{"compound": "Ge0.0625Si0.9375/Ge0.40625Si0.59375 interface, strained to Si (001)", "method": "HSE06 + SOC", "electron barrier from the first layer into the second [eV]": 0.121, "hole barrier from the first layer into the second [eV]": -0.363, "calculated first layer's gap [eV]": 1.073, "calculated second layer's gap [eV]": 0.831}
{"compound": "tetragonal Zr3Te2", "space_group": "I4/mmm, #139", "method": "DFT (LDA)", "density of states within about 0.2 eV of the Fermi level [states/eV per atom]": 0.612}
{"compound": "orthorhombic GaCdBO4", "space_group": "Pnma, #62", "method": "DFT-HSE06", "net moment [μB per atom]": 0.00}
{"compound": "tetragonal Ru2LaSiP", "space_group": "I4mm, #107", "method": "DFT-r2SCAN", "remark": "metallic, and in good metals electrons carry most of the heat", "electronic thermal conductivity by Wiedemann Franz at 300 K [W/(m K)]": 28, "bulk over shear modulus": 1.42, "longitudinal sound speed [km/s]": 5.68, "transverse sound speed [km/s]": 3.43, "mean sound speed [km/s]": 3.79, "Debye temperature [K]": 435, "minimum lattice thermal conductivity [W/(m K)]": 1.0}
{"compound": "trigonal TeBi2", "space_group": "P-3m1, #164", "system": "at 1 GPa", "method": "rev-vdW-DF2", "volume [Å³ per atom]": 34.3}
{"compound": "BaLaPt2Zn2", "space_group": "P-3m1", "system": "(10-10) surface, ending in Zn (out of PtZn) over Pt (out of PtZn) and BaLa", "method": "DFT-r2SCAN", "surface energy [J/m²]": 0.96}
{"compound": "NaLiCdF4", "space_group": "Imma", "method": "DFT-HSE06", "calculated least direct gap [eV]": 6.24, "calculated band gap with spin-orbit coupling [eV]": 6.23}
{"compound": "CdZnGe2N4", "space_group": "I-4", "method": "DFT-r2SCAN", "energy of formation [eV per atom]": -0.15}
{"compound": "monoclinic GaZnBaF7", "space_group": "P21/c, #14", "system": "silicon-for-gallium substitution, in the growth that favours it most", "method": "r2SCAN with HSE06 band edges", "remark": "further charges may be stable", "formation energy with Fermi level at valence band top (charge +1) [eV]": -4.23}
{"compound": "Cr2Co3Cu", "space_group": "P4/mmm", "method": "DFT-r2SCAN", "density of states within about 0.2 eV of the Fermi level [states/eV per atom]": 0.754, "spin polarisation near the Fermi level [%]": 8.53, "largest spin moment on one atom [μB]": 1.591}
{"compound": "Hf9W4As", "space_group": "P63/mmc", "method": "DFT-r2SCAN", "field gradient Vzz (As) [×10²¹ V/m²]": -6.98, "field gradient's asymmetry (As)": 0.00, "quadrupole coupling size (As) [MHz]": 52.5, "highest NQR line (As) [MHz]": 26.2}
{"compound": "rhombohedral BiAlO3", "space_group": "R3c", "system": "+4.5% shear strain between [1-100] and [11-20]", "method": "DFT-HSE06", "calculated band gap [eV]": 3.91}
{"compound": "orthorhombic Nb2BaO4", "space_group": "Pbcm, #57", "system": "missing oxygen atom, site 4d at 0.48 0.65 0.25, in the growth that favours it most", "method": "r2SCAN with HSE06 band edges", "formation energy with Fermi level in mid gap [eV]": 1.21}
{"compound": "monoclinic VInF3", "space_group": "C2/m, #12", "method": "r2SCAN+U+rVV10", "gap slope with pressure [meV/GPa]": -43.5, "calculated gap slope with log volume [eV]": 0.69, "calculated least direct gap slope with log volume [eV]": 0.55, "log moment slope with log volume": 0.08, "hydrostatic bulk modulus [GPa]": 15.9}
{"compound": "monoclinic Pb2VO9P2", "space_group": "P21/c, #14", "method": "r2SCAN+U", "mean spins with what they induce (V) [μB]": 1}
{"compound": "monoclinic Pb6Te4O12Br4", "space_group": "C2/m, #12", "method": "DFT-r2SCAN", "volume [Å³ per atom]": 20.1, "lab value": "volume = 19.83 Å³/atom (296 K, diffraction)"}
{"compound": "triclinic TiHf3O8", "space_group": "P-1, #2", "system": "hydrogen interstitial defect", "method": "r2SCAN with HSE06 band edges", "transition level above valence band (+1/0) [eV]": 3.78, "transition level below conduction band (+1/0) [eV]": 0.81, "transition level above valence band (0/-1) [eV]": 3.99, "transition level below conduction band (0/-1) [eV]": 0.59}
{"compound": "tetragonal Au5ZrMg4", "space_group": "P4/mmm, #123", "method": "DFT-r2SCAN", "field gradient Vzz (Zr) [×10²¹ V/m²]": 1.48, "field gradient's asymmetry (Zr)": 0.00, "quadrupole coupling size (Zr) [MHz]": 6.29, "highest NQR line (Zr) [MHz]": 1.89}
{"compound": "tetragonal GeSe2", "space_group": "P41212, #92", "method": "DFT-PBEsol", "onset of strong absorption (10 per μm) [eV]": 1.682, "reflectance at 589 nm [%]": 41.64, "refractive index at 589 nm": 3.829, "extinction coefficient at 589 nm": 1.710, "refractive index at 193 nm": 1.833, "extinction coefficient at 193 nm": 2.013, "lab value": "GeSe2 (phase not stated): refractive index = 2.83 (at 589 nm, middle principal value)"}
{"compound": "CsK2InCl4", "space_group": "P2/m", "method": "r2SCAN+rVV10", "volume [Å³ per atom]": 33.3}
{"compound": "Li4YTaO6", "space_group": "C2", "method": "DFT-r2SCAN", "distance to the next valence band [eV]": 0.05}
{"compound": "amorphous Ga3S7", "method": "r2SCAN+rVV10", "remark": "a learned potential made the glass", "density [g/cm³]": 2.93}
{"compound": "tetragonal MgB2SiN4", "space_group": "I-42m, #121", "method": "DFT-PBEsol", "calculated band gap [eV]": 2.81}
{"compound": "Tl2UCl5F", "space_group": "Cm", "method": "r2SCAN+rVV10", "energy above hull [meV/atom]": 39, "cohesive energy [eV/atom]": 4.02, "density [g/cm³]": 5.55, "formation energy with spin-orbit coupling [eV/atom]": -1.957}